DFT results

Within r²SCAN+rVV10, Mg4MnSe5 (I-4) (remark: the magnetic order is undecided) is found to have a largest local moment of 4.32 μB, a saturation magnetisation μ_0M_s of 0.00 T and a min(E_non-FM) − EFM of 0.0 meV per magnetic atom. Co3Ru (P63/mmc) was studied in DFT-r2SCAN, where its largest local moment equals 1.94 μB, its saturation magnetisation μ_0M_s equals 1.63 T, its Fermi-level spin polarization magnitude equals 32 % and its min(E_non-FM) − EFM equals 19 meV per magnetic atom. MoIrAl3 (Pnma) was studied in DFT-r2SCAN (remark: the magnetic order is undecided), where its largest local moment equals 0.39 μB, its saturation magnetisation μ_0M_s equals 0.00 T, its Fermi-level spin polarization magnitude equals 0.00 % and its min(E_non-FM) − EFM equals -3 meV per magnetic atom. Zr2CrAg (P4/nmm) was studied in DFT-r2SCAN, where its largest local moment equals 2.63 μB, its saturation magnetisation μ_0M_s equals 0.00 T, its Fermi-level spin polarization magnitude equals 0.00 % and its min(E_non-FM) − EFM equals -339 meV per magnetic atom. U2RuC2 (I4/mmm) was studied in DFT-r2SCAN, where its largest local moment equals 0.88 μB, its saturation magnetisation μ_0M_s equals 0.00 T and its Fermi-level spin polarization magnitude equals 0.00 %. Within DFT-r2SCAN, YAuRu2O6 (Cmcm) is found to have a largest local moment of 0.78 μB, a saturation magnetisation μ_0M_s of 0.00 T, a Fermi-level spin polarization magnitude of 0.00 % and a min(E_non-FM) − EFM of -139 meV per magnetic atom. Within DFT-r2SCAN, Ba24ZrMo7O48 (P1) (remark: the magnetic order is undecided) is found to have a largest local moment of 0.71 μB, a saturation magnetisation μ_0M_s of 0.02 T and a min(E_non-FM) − EFM of 0.0 meV per magnetic atom. InGaV2O6 (P-1) was studied in r²SCAN+U, where its largest local moment equals 1.58 μB, its saturation magnetisation μ_0M_s equals 0.00 T and its min(E_non-FM) − EFM equals -24 meV per magnetic atom. ZrTi2Cu (Cmcm) was studied in DFT-r2SCAN (remark: the magnetic order is undecided), where its largest local moment equals 0.30 μB, its saturation magnetisation μ_0M_s equals 0.00 T, its Fermi-level spin polarization magnitude equals 0.00 % and its min(E_non-FM) − EFM equals -1 meV per magnetic atom. α-manganese sulfate was studied in r²SCAN+U, where its largest local moment equals 4.25 μB, its saturation magnetisation μ_0M_s equals 0.00 T and its min(E_non-FM) − EFM equals -5 meV per magnetic atom. When it is measured, the ordered moment is 4.8 μB (for Mn, 4.2 K, neutron powder diffraction). cobalt disulfide (CoS2) (P6_3/mmc) was studied in DFT-r2SCAN, where its largest local moment equals 1.09 μB, its saturation magnetisation μ_0M_s equals 0.25 T, its Fermi-level spin polarization magnitude equals 100 % and its min(E_non-FM) − EFM equals 90 meV per magnetic atom. In the lab, CoS2 (pyrite type, Pa-3) shows an ordered moment of 0.9 μB (for Co, neutron diffraction and NMR). In the lab, CoS2 (pyrite, Pa-3) shows a saturation moment per atom of 0.28 μB. Ti2O3 (Pbcn) was studied in r²SCAN+U, where its largest local moment equals 0.68 μB, its saturation magnetisation μ_0M_s equals 0.00 T and its min(E_non-FM) − EFM equals -16.8 meV per magnetic atom. KNaNi2O4 (P1) was studied in r²SCAN+U, where its largest local moment equals 0.92 μB, its saturation magnetisation μ_0M_s equals 0.00 T and its min(E_non-FM) − EFM equals -18 meV per magnetic atom. Sn2VO6 (Pbcn) was studied in r²SCAN+U+rVV10 (remark: the magnetic order is undecided), where its largest local moment equals 0.81 μB, its saturation magnetisation μ_0M_s equals 0.12 T and its min(E_non-FM) − EFM equals 0.0 meV per magnetic atom. Within DFT-HSE06, BaMnO4 (Pnma) (remark: the magnetic order is undecided) is found to have a largest local moment of 0.79 μB, a saturation magnetisation μ_0M_s of 0.13 T and a min(E_non-FM) − EFM of 0.0 meV per magnetic atom. Within DFT-r2SCAN, nickel chromate (NiCrO4) (Cmcm) is found to have a largest local moment of 1.57 μB, a saturation magnetisation μ_0M_s of 0.00 T and a min(E_non-FM) − EFM of -15 meV per magnetic atom. Within r²SCAN+U, Mn2Te3O8 (C2/c) is found to have a largest local moment of 4.17 μB, a saturation magnetisation μ_0M_s of 0.00 T and a min(E_non-FM) − EFM of -11 meV per magnetic atom. Within DFT-r2SCAN, Mn8Si (R-3) is found to have a largest local moment of 3.76 μB, a saturation magnetisation μ_0M_s of 0.00 T and a Fermi-level spin polarization magnitude of 0.00 %. Within DFT-r2SCAN, HfFeAl (Cmcm) is found to have a largest local moment of 2.40 μB, a saturation magnetisation μ_0M_s of 0.00 T, a Fermi-level spin polarization magnitude of 0.00 % and a min(E_non-FM) − EFM of -12 meV per magnetic atom. Mn6FeZnN2 (P4/mmm) was studied in DFT-r2SCAN (remark: the magnetic order is undecided), where its largest local moment equals 3.09 μB, its saturation magnetisation μ_0M_s equals 1.59 T, its Fermi-level spin polarization magnitude equals 13 % and its min(E_non-FM) − EFM equals -13 meV per magnetic atom. CaMnB2O6 (C2/c) was studied in DFT-r2SCAN, where its largest local moment equals 2.38 μB, its saturation magnetisation μ_0M_s equals 0.00 T and its min(E_non-FM) − EFM equals -9 meV per magnetic atom. Within DFT-r2SCAN, Sr7CuPd8F48 (P-1) (remark: the magnetic order is undecided) is found to have a largest local moment of 0.77 μB and a saturation magnetisation μ_0M_s of 0.01 T. Within r²SCAN+U, KMgMnF6 (Cccm) is found to have a largest local moment of 3.31 μB, a saturation magnetisation μ_0M_s of 0.00 T and a min(E_non-FM) − EFM of -4 meV per magnetic atom. Within r²SCAN+rVV10, NbRhSb (Pnma) is found to have a largest local moment of 0.55 μB, a saturation magnetisation μ_0M_s of 0.00 T, a Fermi-level spin polarization magnitude of 0.00 % and a min(E_non-FM) − EFM of -12 meV per magnetic atom.